With DFT-HSE06, we obtain for tetragonal CuSrSF in P4/nmm a computed widest gap near the Fermi level of 2.884 eV and a computed gap between filled and empty levels of 2.884 eV. As measured, it has a band gap of 3.1 eV.
Calculations on Al_{B} in bandylite (H4CuBO4Cl) (1 in 4) with DFT-HSE06 (remark: doubtful) yield a computed widest gap near the Fermi level of 3.670 eV.
With evGW0@r²SCAN, we obtain for Ge_{Si} in tetragonal ZnCuAgSiTe4 in I-4 (1 in 4) a computed widest gap near the Fermi level of 0.501 eV and a computed gap between filled and empty levels of 0.501 eV.
With DFT-HSE06, we obtain for neutral H_{i} in monoclinic scandium thallium bismuth sulfide (ScTl2BiS4) in P2/m (32-atom cell) a computed widest gap near the Fermi level of 1.255 eV and a computed gap between filled and empty levels of 0.000 eV.
Calculations on neutral Va_{Ti} in trigonal barium hafnium titanium oxide (Ba3HfTi2O9) in P-3m1 (30-atom cell) with DFT-PBEsol yield a computed widest gap near the Fermi level of 2.035 eV and a computed gap between filled and empty levels of 0.000 eV.
With DFT-HSE06, we obtain for Sc3MoO6 in R-3 a computed widest gap near the Fermi level of 2.761 eV, a computed gap between filled and empty levels of 2.761 eV and a largest spin moment on one atom of 1.930 μB.
Calculations on As substituting for Se in Sr2Mn2OSe2F2 in I4/mmm (1 in 8) with B1WC yield a computed widest gap near the Fermi level of 1.753 eV and a computed gap between filled and empty levels of 0.000 eV.
Calculations on double perovskite NbAlSr2O6 with DFT-HSE06 yield a computed widest gap near the Fermi level of 4.610 eV and a computed gap between filled and empty levels of 4.610 eV.
With DFT-HSE06, we obtain for CsAgSiAs2 in C2/m a computed widest gap near the Fermi level of 1.230 eV and a computed gap between filled and empty levels of 1.230 eV.
Calculations on orthorhombic bismuth oxide (Bi2O3) in Pbcn with mTASK yield a computed widest gap near the Fermi level of 3.392 eV and a computed gap between filled and empty levels of 3.392 eV. Measurements on Bi2O3 (P21/c) find a band gap of 2.9 eV.
With GW (G0W0 from r²SCAN), we obtain for Pd_{Al} in orthorhombic yttrium aluminum oxide (YAlO3) in Pnma (25% Pd) (remark: doubtful) a computed widest gap near the Fermi level of 2.694 eV.
With WC, we obtain for AgGaSeTe in I212121 a computed widest gap near the Fermi level of 0.225 eV and a computed gap between filled and empty levels of 0.225 eV.
Calculations on Al_{Si} in cubic Ba3SiO5 in P-43m (1 in 4) with r²SCAN+D4 yield a computed widest gap near the Fermi level of 3.894 eV and a computed gap between filled and empty levels of 0.000 eV.
With DFT (LDA), we obtain for a neutral Al-on-Sc antisite (site 2 of 2) in YSc4AlN6 in C2/m (36-atom cell) (remark: doubtful: the cells may differ in a second way, such as a distortion that only some of them made, so their differences needn't come from the stated change) a computed widest gap near the Fermi level of 0.312 eV and a computed gap between filled and empty levels of 0.312 eV.
Calculations on Pb_{Ga} (site 3 of 5) in monoclinic AlGa5P4As2 in Pm (10% Pb) with N12 yield a computed widest gap near the Fermi level of 0.446 eV and a computed gap between filled and empty levels of 0.000 eV.
With HISS, we obtain for neutral Va_{Ga} (site 4 of 5) in monoclinic AlGa7N6P2 in Pm (32-atom cell) a computed widest gap near the Fermi level of 0.919 eV, a computed gap between filled and empty levels of 0.463 eV, a net spin moment of the cell of 1 μB and a largest spin moment on one atom of 0.672 μB.